DFT (PBEsol) gives SiGe (space group Ama2) (+1.6% uniaxial deformation along [100]) a volume of 22 Å^3/atom.
DFT (PBEsol) gives zinc-blende boron monophosphide (under 10 GPa) a volume of 11 Å^3/atom. When BP (F-43m) at ambient pressure is measured, the volume is 11.77 Å³/atom (diffraction).
LAK predicts that cubic dimagnesium stannide (under 1 GPa) has a volume of 26 Å^3/atom. Experimentally, Mg2Sn (Fm-3m) at ambient pressure has a volume of 25.73 Å³/atom (diffraction).
DFT (r2SCAN) predicts that rock-salt indium(II) telluride (under 6 GPa) has a volume of 27 Å^3/atom. In experiments on InTe (Fm-3m) at ambient pressure, the volume is 29.22 Å³/atom (diffraction).
DFT (PBEsol) gives YPt2Si2 (space group C2/m) a volume of 17 Å^3/atom.
DFT (r2SCAN) predicts that Na2GeSi (space group C2/c) has a volume of 24 Å^3/atom.
DFT (r2SCAN) gives TlTa(BO3)2 (space group P-3) a volume of 16 Å^3/atom.
PBEsol+D3(BJ) predicts that antifluorite dipotassium selenide (space group Fm-3m) has a volume of 34 Å^3/atom. As measured, it has a volume of 37.69 Å³/atom (diffraction).